- ordered KNa0.5Li0.5Te (Ibam, #72): r2SCAN+rVV10 magnitude of CQ(Na) 0.780 MHz, highest Na NQR frequency 0.419 MHz, Li-site Vzz -0.017 ×10²¹ V/m², asymmetry parameter of the electric field gradient at Li 0.56, magnitude of CQ(Li) 0.016 MHz, highest Li NQR frequency 0.009 MHz
- bismuth niobium selenide Bi2Nb3Se6 (P63/mcm, #193): r2SCAN+rVV10 intensity reflection coefficient at 450 nm 39 %, intensity reflection coefficient at 550 nm 39 %, intensity reflection coefficient at 633 nm 39 %, intensity reflection coefficient at 650 nm 39 %
- C-type GaO9P3 (Cc, #9): HSE theoretical Eg^dir 7.29 eV
- BrCu6O8Y (Fm-3m, #225): r²SCAN Bader volume averaged over Y sites 11.2 Å^3, Bader volume averaged over Cu sites 10.4 Å^3, Bader volume averaged over Br sites 31.3 Å^3, Bader volume averaged over O sites 11.2 Å^3
- Y4Ga2O9 (P21/c), Cr on Ga's site, site 4e at 0.45 0.17 0.12: r2SCAN with HSE06 band edges zero-phonon line for hole capture in charge state 0 3.50 eV, Franck–Condon relaxation energy on hole trapping by the 0 charge state 1.40 eV, mean energy of the phonons coupled to hole capture by a centre of charge 0 70 meV, Huang–Rhys factor (lower bound) for hole capture in the 0 charge state 20.0, classical nonradiative hole-trapping barrier (defect charge 0 before capture) 0.79 eV, PL band maximum ħω_max for radiative capture of a VBM hole in charge state 0 2.10 eV
- Hf2Ru intermetallic (I4/mmm, #139): MS0 average DOS within approximately ±0.4 eV of the Fermi level 0.934 states/eV per atom
- hexagonal InSc3: r²SCAN net magnetization 0.47 Bohr magnetons per atom; vs measured: saturation moment per atom 0.05 μB
- manganese iron germanide MnFe6Ge6 (P6/mmm, #191): r²SCAN normalized volume derivative of the magnetic moment, (V/M)(dM/dV) 0.94, incompressibility K 124 GPa
- lithium gallium bromide LiGaBr4 (P21/c, #14), (010) facet, terminated by 2 Br (out of GaBr3) over GaBr (out of GaBr3), Br, Li, Li, Br and GaBr3, from the bulk band edges: r2SCAN+rVV10 conduction band minimum below the vacuum level 3.59 eV
- C4F4S3 (P-1, #2): rVV10 bulk elastic modulus 12 GPa
- Ni3O6Te (R3, #146): vdW-DF2 cell parameter a 5.264 angstrom, unit-cell parameter c 14.215 angstrom; vs measured: a = 5.11, c = 13.74 Å (trigonal (rhombohedral lattice), corundum-related, 300 K, hexagonal setting, X-ray diffraction)
- C2Mo3N2Zr (C2/m, #12), (010) facet, 5.9 Å thick: r²SCAN WF 3.53 eV
- Rb2TlTeS (P21/m): r2SCAN+rVV10 wavelength of the dip in reflectivity 630 nm, reflectance at the dip 15 %
- K3MnN3 (C2/m): r²SCAN me* (DOS) 3.4 m_0, conduction-band effective DOS at room temperature 1.6e+20 cm⁻³, energy separation to the next conduction band 0.35 eV, mh 8.5 m_0, DOS effective mass m*_DOS (holes) 11 m_0, valence band effective density of states Nv at room temperature 9.3e+20 cm⁻³
- tungsten titanium molybdenum sulfide W2TiMoS8 (Pmm2, #25): rVV10 (remark: without LO-TO splitting) ω_max(Γ) 419 1/cm
- lanthanum indium selenide La3InSe2 (Immm, #71): r2SCAN+rVV10 real part ε1 of the complex permittivity for 633 nm light -0.94, dielectric loss factor ε″ at 633 nm wavelength 9.4
- neodymium aluminum vanadium oxide Nd2AlVO6 (P21/c, #14): r2SCAN+U me* (DOS) 5.0 m_0, conduction-band effective DOS at room temperature 2.8e+20 cm⁻³, energy offset of the next same-spin conduction band 1.10 eV, mh 14 m_0, DOS effective mass m*_DOS (holes) 9.3 m_0, valence band effective density of states Nv at room temperature 7.1e+20 cm⁻³
- ordered Ta0.5Nb0.5RuCo (Imm2, #44): HSE (remark: doubtful: it includes the strain energy of another functional's geometry) heat of formation 0.15 eV atom⁻¹
- sodium lead plutonium sulfide Na2Pb3PuS6 (C2/m, #12): r2SCAN+rVV10 mh* at 5° from [101] 0.42 m_0, mh* at 5° from [10−1] 1.3 m_0, mh* along b 2.8 m_0
- Nb6CN2 (P312): GGA-PBEsol ρ(300 K) 22.0 micro-ohm cm
- InSTe (Cmcm, #63): r2SCAN+rVV10 In-site Vzz 12.4 ×10²¹ V/m², asymmetry parameter of the electric field gradient at In 0.17, magnitude of CQ(In) 231 MHz, highest In NQR frequency 38.4 MHz, Te-site Vzz 44.7 ×10²¹ V/m², asymmetry parameter of the electric field gradient at Te 0.01
- Ni2Mn3O8 (C2/m), (110) surface, ending in O over O and Ni: r2SCAN+U sphere-integrated magnetisation of the outermost nickel atoms 1.60 μB, sphere-integrated magnetisation of the outermost manganese atoms 2.41 μB
- ZrNb2Ga intermetallic (Cmcm, #63): r²SCAN worst-axis ρ0λ 23.1 ×10⁻¹⁶ Ω m²
- Zn2HfO4 (C2/m), electrons: HSE06 + spin-orbit coupling thermoelectric power at room temperature and a carrier density of 1e+18 cm⁻³ -367 μV K⁻¹, thermoelectric power at room temperature and a carrier density of 1e+19 cm⁻³ -180 μV K⁻¹, thermoelectric power at room temperature and a carrier density of 1e+20 cm⁻³ -53 μV K⁻¹
- Y3PdPtAgIn3 (P-6): r²SCAN bulk elastic modulus 92 GPa
- AgCu2Al2 intermetallic (P4/mbm, #127), (100) facet, 10.7 Å thick: HISS average DOS within approximately ±0.2 eV of the Fermi level 0.141 states/eV per atom
- C34H44 (P-1, #2), P = 1 GPa: SCC-DFTB+LJ (tight binding) theoretical energy gap 1.88 eV
- Ba8Pd3Au2 (Cmmm): r²SCAN theoretical energy gap 0.00 eV
- Rb3Ce(BO3)2 (P-3m1): r2SCAN+U NN B–O separation 1.39 angstrom, NN Ce–O separation 2.40 angstrom, NN Rb–O separation 2.89 angstrom
- Ti4IrCo intermetallic (P4/mmm, #123): GGA-PBEsol average DOS within approximately ±0.2 eV of the Fermi level 0.636 states/eV per atom, G_Hill 86.07 GPa, Young's modulus (Voigt–Reuss–Hill average) 222.2 GPa, elastic stiffness c11 302.1 GPa, elastic stiffness c12 115.2 GPa, elastic stiffness c13 128.7 GPa
- titanium molybdenum nitride Ti3MoN4 (Pm-3m, #221): r²SCAN bulk elastic modulus 312 GPa
- KLiO4S (F-43m, #216): GGA-PBEsol lowest q = 0 optical phonon frequency ν_opt (minus sign if imaginary) -119.1 1/cm, mean clamped-ion dielectric constant 2.127, polarization-averaged long-wavelength refractive index 1.459, Δn (ne − no) 0.000; vs measured: KLiO4S (II, P63): size of the birefringence 0.0006 (at 546.1 nm); KLiO4S (hexagonal, P63): refractive index 1.4723 (at 589 nm, in the basal plane)